Within an estimate of Ce³⁺'s light (PBEsol ΔSCF and a learned potential's force constants, scaled to measurement), La<sub>2</sub>O<sub>9</sub>Si<sub>3</sub> (P6<sub>3</sub>/m, no. 176) is found to have an estimated Ce³⁺ 5d→4f emission energy of 2.90 eV.
IrNiSn<sub>2</sub>Sr (I-4m2, no. 119) was studied in r²SCAN, where its ħω_p equals 3.95 eV, its root mean square (RMS) electron velocity on the Fermi surface equals 4.86 ×10⁵ m/s, its electrical resistivity times electron MFP equals 17.0 ×10⁻¹⁶ Ω m², its minimum unscreened plasma frequency equals 3.91 eV, its ω<sub>p</sub>,max equals 4.02 eV and its ρλ along the most favorable axis equals 16.1 ×10⁻¹⁶ Ω m².
Sn3Se4 (Pbam) was studied in r²SCAN, where its bulk elastic modulus equals 21 GPa.
Within r2SCAN+rVV10, cubic MgPd(111) on cubic cobalt disilicide (111) is found to have a work of separation of 2.80 J/m², a shortest interatomic distance across the interface of 2.25 angstrom and a contact potential difference V<sub>CPD</sub> of -0.782 eV.
Within DFT-LDA, CuSO4 (P-42c) is found to have a N(E) within ~0.4 eV of E<sub>F</sub> of 0.546 states/eV per atom, a DOS spin polarization near E<sub>F</sub> of -42.85 % and a maximum site-projected spin moment of 0.579 Bohr magnetons. When CuSO4 (Pnma) is measured, the ordered moment is 1 μB (powder, for Cu, neutron diffraction).
Within r²SCAN, an YGa/AlGaN<sub>2</sub>(0001) Schottky junction is found to have an interfacial energy of 0.50 J/m².
Within r²SCAN, AcBaMnS<sub>4</sub> (Cmcm, no. 63) is found to have a nearest-neighbour Mn–S distance of 2.35 angstrom, a nearest-neighbour Ac–S distance of 2.99 angstrom and a nearest-neighbour Ba–S distance of 3.06 angstrom.
Within r²SCAN, CeLi<sub>2</sub>NaSb<sub>2</sub> (P-3m1, no. 164) is found to have a separation of the two highest valence bands in the VBM spin channel of 0.00 eV.
Within r2SCAN with spin-orbit coupling, As<sub>2</sub>Ga<sub>2</sub>Sr (P6<sub>3</sub>/mmc, no. 194) (temperature: 300, doping: 20) is found to have an electron m*<sub>cond</sub> at n = 10²⁰ cm⁻³ and 300 K of 0.24 m_0, an n-type PF_max (300 K, τ = 10 fs) of 16.5 μW/(cm K²), an n-type PF_max (best axis, 300 K, τ = 10 fs) of 29.3 μW/(cm K²), a transport effective mass of holes for p = 10²⁰ cm⁻³ at room temperature of 0.26 m_0, a p-type PF_max (300 K, τ = 10 fs) of 2.5 μW/(cm K²) and a doping-optimized p-type power factor along the most favorable axis at room temperature for a 10 fs scattering time of 5.5 μW/(cm K²).
Within r2SCAN+SOC, C<sub>6</sub>H<sub>11</sub>ClNO<sub>2</sub>Rh (P-1, no. 2) is found to have a spin splitting ΔE<sub>VB</sub> of 0.00 meV, an α (VB spin splitting) of 0.00 eV Å, an energy separation of the spin-split conduction bands of 0.00 meV and a k-linear conduction-band spin-splitting coefficient of 0.00 eV Å.
Within HSE, Y4PdO7 (P-1) is found to have a calculated bandgap of 2.98 eV.
Sr2Sn2N (P21/m) was studied in r2SCAN+rVV10, where its C46 equals 9.7 GPa.
Within r2SCAN with HSE06 band edges, As<sub>S</sub> in P<sub>2</sub>S<sub>6</sub>Sr<sub>2</sub> (P2<sub>1</sub>/c, no. 14) (atomic position 4e: 0.28, 0.69, 0.96) is found to have a (2+/1+) level relative to the valence band maximum of 0.45 eV, a (2+/1+) level's depth below the conduction band minimum of 3.82 eV, a (1+/0) level relative to the valence band maximum of 1.38 eV, a (1+/0) level's depth below the conduction band minimum of 2.89 eV, a (0/1−) level relative to the valence band maximum of 1.92 eV and a (0/1−) level's depth below the conduction band minimum of 2.35 eV.
Within r2SCAN+U, a neutral V vacancy in VO (Pmmn) (V-rich) is found to have an energy of formation of 0.95 eV.
Within r²SCAN, GeSn3 (I-42d) is found to have an atomic volume of 31.9 Å³ per atom.
Ga<sub>2</sub>S<sub>6</sub>SiZn (C2, no. 5) was studied in r2SCAN+rVV10, where its formation enthalpy equals -0.83 eV/atom.